At the r2SCAN level, a (101̄1) slab of BaCuSb (space group P6₃/mmc) shows a surface energy per unit area of 0.7 J/m². According to r2SCAN, Rb₆Te₂O₉ (space group C2/c) has an average Bader volume per Rb atom of 26.4 Å^3, an average Bader volume per Te atom of 12.3 Å^3 and an average Bader volume per O atom of 18.9 Å^3. According to r2SCAN+SOC, the (110) surface of Ta5W (space group P4/mmm) (9.2 Å film) has a surface energy per unit area of 2.7 J/m². According to r2SCAN, NaNd(SO4)2 (space group P-1) has an electron effective mass at 25° from the a axis of 1.8 m_0, an effective mass of electrons at an angle of 20° to [101] of 2.2 m_0 and a m_e* at 21° from the (010) plane normal of 3.8 m_0. According to r2SCAN with spin–orbit coupling, VFePt3 (space group C2/c) has a magnetocrystalline anisotropy K of 3.71 MJ/m³, an anisotropy energy E_ani of 0.83 meV per magnetic atom, a magnetocrystalline anisotropy field μ₀H_A of 24 T, a magnetic hardness parameter κ of 5.66, a theoretical (BH)_max of 29 kJ/m³ and a spin part of the magnetisation of 0.38 T. According to r2SCAN's bands fitted to HSE06's (with spin-orbit coupling), LaF₃ (space group P6₃/mmc) has a band-gap energy of the bands employed, from HSE06 with spin-orbit coupling (SOC) of 9.45 eV. In the lab, CdSnP2 (I-42d) shows a band gap of 1.17 eV (chalcopyrite, 298 K, direct), a band gap of 1.17 eV and a density of 4.85 g/cm³ (chalcopyrite, 298 K, X-ray). At the HSE06 level, CdSnP₂ chalcopyrite shows a calculated minimum direct band gap of 1.17 eV, a calculated band gap including spin-orbit coupling of 1.16 eV, a crystallographic density D_x of 4.77 g/cm³ and an energy above the convex hull of competing phases of -17 meV/atom. Experiment gives Bi2Te3 (R-3m) a refractive index of 9.2 and an electronic permittivity of 50 (single crystal, along c, infrared optics). At the r2SCAN shifted to the HSE06 gap with spin–orbit coupling level, Bi₂Te₃ (space group Pnma) shows a RI (long-wavelength limit) of 5.43, an electronic part of the relative permittivity (ε_el) of 29.5, an optical constant n at 589 nm of 4.45, a Δn (long-wavelength limit) of 1.397, a birefringence (λ = 589 nm) of 0.427 and a direct optical absorption onset E_onset at 1 μm⁻¹ of 0.46 eV.